crystal  space group  theory  result  experiment
Mo₄Ir₅Zn  P4/mmm  r2SCAN  elastic shear modulus 167 GPa; Young's modulus of elasticity 422 GPa; ν 0.27; calculated density 16.1 g/cc; bulk modulus 301 GPa; elastic anisotropy (universal index) 0.49  -
Ag₃AsSe₄  P4̄3m  r2SCAN+rVV10  elastic shear modulus 9.4 GPa; Young's modulus of elasticity 26.5 GPa; ν 0.42; calculated density 5.77 g/cc; bulk modulus 54.6 GPa; elastic anisotropy (universal index) 1.6  -
Ba5Bi2O2  Pnma  r2SCAN+rVV10  elastic shear modulus 15 GPa; Young's modulus of elasticity 40 GPa  -
GeIrSe  P2₁  r2SCAN  elastic shear modulus 92.8 GPa; Young's modulus of elasticity 230 GPa; ν 0.24; calculated density 10.5 g/cc; bulk modulus 147 GPa; elastic anisotropy (universal index) 0.33  -
CaLaCuSe2S  Cmcm  r2SCAN  elastic shear modulus 25.6 GPa; Young's modulus of elasticity 66.2 GPa; ν 0.29; calculated density 4.99 g/cc; bulk modulus 52.7 GPa; elastic anisotropy (universal index) 0.80  -
hexagonal zinc monosulfide  -  r2SCAN+rVV10  elastic shear modulus 35 GPa; Young's modulus of elasticity 91 GPa  shear modulus 33.3 GPa (single crystal), Young's modulus 87.3 GPa (single crystal)
La₂NiZnGe₄  Amm2  r2SCAN  elastic shear modulus 49.0 GPa; Young's modulus of elasticity 124 GPa; ν 0.27; calculated density 7.09 g/cc; bulk modulus 87.7 GPa; elastic anisotropy (universal index) 0.20  -
CdZnSi₂P₄  I4̄  r2SCAN+rVV10  elastic shear modulus 50 GPa; Young's modulus of elasticity 126 GPa  -
CaV2O6  C2/m  r2SCAN+rVV10  elastic shear modulus 28 GPa; Young's modulus of elasticity 67 GPa  -
YTi₂Si₄  Immm  r2SCAN  elastic shear modulus 73.9 GPa; Young's modulus of elasticity 185 GPa; ν 0.25; calculated density 4.26 g/cc; bulk modulus 122 GPa; elastic anisotropy (universal index) 0.34  -
RhIr₂Zn₅  I4/mmm  r2SCAN  elastic shear modulus 75.2 GPa; Young's modulus of elasticity 200 GPa; ν 0.33; calculated density 12.5 g/cc; bulk modulus 194 GPa; elastic anisotropy (universal index) 1.8  -
MnSiO₃ (manganese(II) metasilicate)  Pbcn  r2SCAN+U  elastic shear modulus 47.1 GPa; Young's modulus of elasticity 121 GPa; ν 0.28; calculated density 3.73 g/cc; bulk modulus 91.5 GPa; elastic anisotropy (universal index) 0.64  MnSiO3 (clinopyroxene P21/c): bulk modulus 102 GPa; MnSiO3 (rhodonite, P-1): density 3.7 g/cm³